formula	symmetry	case	functional	remark	result	expt.
Rb2PrSmSe4	P2/m	-	r2SCAN+rVV10 shifted to the HSE06 gap	-	refractive index at 589 nm normal to the ab plane 2.32; real part of the refractive index for E ∥ b at 589 nm 2.50; refractive index along the a axis at 589 nm 2.50	-
AuBi (10-10)	P63/mmc	15.9 Å thick film	hybrid DFT (HSE06)	-	calculated E_gap 0.0 eV	-
Ni57Zr35Si8 amorphous alloy (at.%)	-	-	DFT (r2SCAN)	a learned potential made the glass; this method failed its lab check	total thermal conductivity (300 K) 4.63 W/(m·K); thermal conductivity due to electrons at room temperature 3.97 W/(m·K); vibrational contribution to the thermal conductivity at room temperature 0.66 W/(m·K)	-
InGa2TeSe2	-	sheet, +1% uniaxial strain in its plane, at right angles to a shortest lattice vector	SCAN	-	hole effective mass m_h* harmonically averaged over directions 0.250 m_0	-
InTiWN2	Cmcm	-	DFT (r2SCAN)	-	density 9.16 g/cm³; cohesion energy 5.83 eV atom⁻¹; density of states at the Fermi energy 0.37 per eV per atom	-
Fe7C3	Pnma	-	DFT (r2SCAN)	-	J_s 1.91 T; electron spin polarisation at ε_F -46 %	-
CdI2/Cu2WS4 van der Waals heterostructure	-	-	r2SCAN+rVV10	-	interlayer binding energy 10.27 meV/Å^2; van der Waals gap 3.508 Å; interlayer dipole step -0.052 eV	-
HfTi2NbN4	P2/m	-	DFT (r2SCAN)	-	calculated E_gap 0.0 eV	-
ZnGaAlTe4	I-4	-	r2SCAN+rVV10	-	absolute value of the nuclear quadrupole coupling constant of gallium 0.726 MHz; highest nuclear quadrupole resonance frequency of gallium 0.363 MHz; principal component of the electric field gradient at the aluminum site 0.15 ×10²¹ V/m²; asymmetry parameter η of the Al EFG tensor 0.00; absolute value of the nuclear quadrupole coupling constant of aluminum 0.533 MHz; highest nuclear quadrupole resonance frequency of aluminum 0.160 MHz	-
NaLiY2Te4	P2/m	-	r2SCAN shifted to the HSE06 gap + SOC	-	calculated absorption onset energy minus bandgap 1.05 eV; threshold energy for direct absorption of 10 per micrometer 2.69 eV; absorption coefficient at 589 nm from direct transitions 0.00 per μm; η_max of an ideal 0.5 μm thick solar cell (direct transitions only) 6.8 %	-
Co2Sn3Te3 (01-12)	R-3	outermost layer a half layer of Sn, subsurface Te	DFT (r2SCAN)	-	vacuum work function 4.5 eV	-
Na3NpO4(OH)2·2H2O	P21/c	-	DFT (r2SCAN)	-	elastic shear modulus 16.9 GPa; modulus of elasticity in tension 44.0 GPa; ν 0.30; density 3.87 g/cm³; inverse volume compressibility 35.9 GPa; A^U 0.54	-
Nb8Al	Fmmm	-	hybrid DFT (HSE06)	-	calculated E_gap 0.0 eV	-
Ti4GeSi7	P-1	-	DFT (PBEsol)	-	phonon energy at which the cumulative resistivity at 77 K reaches 50% of its total 23 meV	-
C5H4Br13Cu5N	P-1	-	r2SCAN+rVV10	-	total magnetic moment per atom 0.0 μB per atom	-
Zn2FeWO6	P1	-	r2SCAN+U and HSE06	-	clamped-ion dielectric permittivity ε(∞) 4.85; ionic dielectric constant 20.7; refractive index 2.20; birefringence 0.066; reflectance in the transparent region below the gap 0.141; optical polarizability 14.6 Å³ per formula unit	-
CCOC (Ca2CuO2Cl2)	I4/mmm	-	DFT (r2SCAN)	-	calculated E_gap 0.7 eV	band gap = 2.0 eV (single crystal, 77 K, scanning tunnelling spectroscopy)
In0.375Ga0.625P0.375Sb0.625/Zn0.75Cd0.25Se on InP(110)	-	-	HSE06 + SOC	-	valence band lineup (first layer measured from the second layer) 1.373 eV; calculated band gap of the second layer 1.783 eV	-
Y3Zn2In	P4/mmm	-	hybrid DFT (HSE06)	-	average volume per atom 24 Å³ per atom	-
Bi2TeO6	Ccce	on the lattice of Bi2SeO6	evGW@r2SCAN	-	calculated direct band gap 3.091 eV	-
Hf3SnO8	P2	-	derived from HSE06, and from the Bethe-Salpeter equation (on r2SCAN's bands, from G0W0's gap), with any spin-orbit correction	-	lowest bright exciton energy (incl. any SOC shift) 5.63 eV	-
Ta3W2Mo	Cmmm	+1% biaxial strain in the (100) plane, other dimensions held	DFT (r2SCAN)	-	calculated E_gap 0.0 eV	-
MgZr2Sn	I4/mmm	-	hybrid DFT (HSE06)	-	Θ_D (elastic) 354.5 K	-
GdZnAsO	P4/nmm	-	DFT (r2SCAN)	-	total magnetic moment per atom 0.0 μB per atom	-